First-principles data

Within r2SCAN+D4, C₃H₅N₃O₈ in Cmc2₁ is found to have a cell volume per atom of 10.0 A^3/atom. Experiment gives it a volume of 10.48 Å³/atom (293 K, diffraction). perovskite PrRhO₃ was studied in r2SCAN, where its m_e* (DOS) equals 5.3 mₑ, its N_c at room temperature equals 3.1e+20 cm^-3, its splitting between the lowest and second-lowest conduction bands equals 0.00 eV, its hole effective mass equals 2.0 mₑ, its hole DOS mass m_dh equals 2.0 mₑ and its effective density of states at the valence band edge at room temperature equals 6.9e+19 cm^-3.